Computed values

Calculations on hexagonal Al1 Cu1 Li1 (#189) with PBEsol, fully quasi-harmonic yield a mean linear thermal expansion at 300 K in the full quasi-harmonic approximation by PBEsol of 20.9 10⁻⁶/K.
Calculations on monoclinic Na1 O5 Si1 V1 (#15) with r²SCAN yield a net magnetic moment of 0.00 μB/atom.
Calculations on orthorhombic Ag1 F1 O2 Ti1 (#62) with r²SCAN yield a density of 5.96 g/cm³ and a cohesive energy of 5.20 eV/atom.
With r²SCAN, we obtain for substitutional Ag on the Cd site (next to 3 S and 3 Se) in trigonal Cd4 Mg2 S3 Se3 (#164) (8.33% Ag doping) (remark: doubtful) a density of states within about 0.4 eV of the Fermi level of 0.142 states/eV per atom.
When Pd (Fm-3m) at ambient pressure is measured, the resistivity is 11 μΩ cm (293 K). Calculations on Pd (Fm-3m) (at 2 GPa) with r²SCAN yield a phonon-limited resistivity at 300 K of 9.2 μΩ cm.
With r²SCAN, we obtain for orthorhombic La1 Na1 Pb1 (#62) a density of 6.40 g/cm³, a cohesive energy of 3.17 eV/atom and a states at Fermi level of 0.037 per eV per atom.
In experiments on AlCo (Pm-3m), the bulk modulus is 162 GPa (CsCl type). Calculations on B2 AlCo (Pm-3m) with GGA-PBEsol yield a bulk modulus of 195 GPa.
Calculations on cubic Co1 Lu1 Te1 (#216) with HSE yield a calculated band gap of 1.21 eV.
With rev-vdW-DF2, we obtain for tetragonal Sb2 Ti1 (#140) (+1.5% (001) biaxial strain) an energy relative to the unstrained cell of 5.278 meV/atom and a mean in-plane stress, positive in tension of 2.559 GPa.
Calculations on orthorhombic C3 Nb2 Ti1 (#71) with DFT-LDA yield a volume of 10.4 Å³/atom.
With SevenNet-0 (machine-learned potential), we obtain for a free-standing 2D crystal of rhombohedral Ga1 Sb1 Se2 Te1 (#160) (2-layer-thick film) (remark: doubtful: it includes the strain energy of another functional's geometry) a cleavage energy of -0.16 J/m2.
Experiment gives Co (Fm-3m) a volume of 11.17 Å³/atom (diffraction). With r²SCAN, we obtain for hexagonal Co (#194) a volume of 10.8 Å³/atom.
With r2SCAN+rVV10, we obtain for tetragonal Al1 O4 Sb1 (#82) a net magnetic moment of 0.00 μB/atom.
Calculations on rhombohedral B2 Mg1 O6 Pb1 (#148) with r2SCAN+rVV10 yield a hole mass in the heaviest direction of 27.33 mₑ, a holes' distance to the next band at their edge of 0.29 eV, an electrons' least distance to the next band, among the states near their edge of 4.75 eV and a holes' least distance to the next band, among the states near their edge of 0.01 eV.
With phonons alone in r2SCAN, at 300 K, we obtain for tetragonal Au1 Lu1 Pd2 (#131) a mean free path of electrons at 300 K in r2SCAN of 45.9 nm.
Calculations on the Ru/Co3/Re2 stack with Quantum ESPRESSO (ultrasoft) yield a work function of 5.36 eV and a cap's work of separation of 5.39 J/m².
Calculations on monoclinic S3 Se1 Zn2 (#4) with r²SCAN (remark: without LO-TO splitting) yield a highest zone-center phonon frequency of 490 cm-1.
Calculations on tetragonal Li1 O4 Sr2 Tl1 (#139) with r²SCAN yield a density of 6.16 g/cm³.
Calculations on CsAc2CuS4 (Cmcm) with r²SCAN yield a density of 5.48 g/cm³, an energy above competing phases of -2 meV/atom and a cohesive energy of 4.86 eV/atom.
With RPBE, we obtain for WMo (P21/m) (on the lattice of TiMo) a density of states within about 0.2 eV of the Fermi level of 0.531 states/eV per atom and a mean Fermi velocity of 7.208 10⁵ m/s.
With r2SCAN+rVV10, we obtain for CaCl2-type CaBr2 (temperature: 300) a share of the heat-carrying phonons' scattering that is by four-phonon collisions at 300 K by the Boltzmann equation in r2SCAN of 23 % and a free path beyond which half of the heat is carried at 300 K by the Boltzmann equation in r2SCAN of 7.0 nm.
With GGA-PBE, we obtain for orthorhombic Br7 Cr2 Cs1 (#43) a density of 4.16 g/cm³, an energy above competing phases of 56 meV/atom and a cohesive energy of 2.84 eV/atom.
Calculations on RbPbBr3 (Cmcm) with r2SCAN+rVV10 yield a formation energy of -1.45 eV/atom.
Calculations on hexagonal B6 Be1 Mg1 Ti1 (#183) with GGA-PBE yield a volume of 8.5 Å³/atom.
Calculations on K2Lu3Zn6Ge4 (P-3m1) with r²SCAN yield a density of 6.44 g/cm³, an energy above competing phases of 39 meV/atom, a cohesive energy of 3.03 eV/atom and a states at Fermi level of 0.31 per eV per atom.
With r²SCAN, we obtain for BaCdC8 (Pmmm) a net magnetic moment of 0.00 μB/atom.
With r2SCAN+rVV10, we obtain for rhombohedral Ba3 Ge1 Se1 (#161) a density of 4.27 g/cm³ and a cohesive energy of 3.90 eV/atom.
With r²SCAN, we obtain for cubic Al1 Fe1 Li1 Si1 (#216) (NSP calculation) a formation energy of -0.10 eV/atom.
Experimentally, PbS (Fm-3m) has a bulk modulus of 62.2 GPa (galena, single crystal, 298 K, from single-crystal elastic constants). With GGA-PBEsol, we obtain for galena (PbS) (Fm-3m) a bulk modulus of 60 GPa.
Calculations on ilmenite MgTiO3 (fixed MgGeO3 cell) with GGA-PBEsol (remark: doubtful) yield a mean electron effective mass of 3.28 m_e.
In the lab, V (Im-3m) shows a volume of 13.86 Å³/atom (diffraction). Calculations on bcc V with GGA-PBEsol yield a volume of 12.9 Å³/atom.
With r2SCAN+rVV10 fit to orders, we obtain for ilmenite-type NiMnO3 (transition: Curie) a Curie-Weiss temperature by the fit to orders of -430 K, a magnon bandwidth by the fit to orders of 147 meV and a spin-wave stiffness by the fit to orders of 907 meV Å².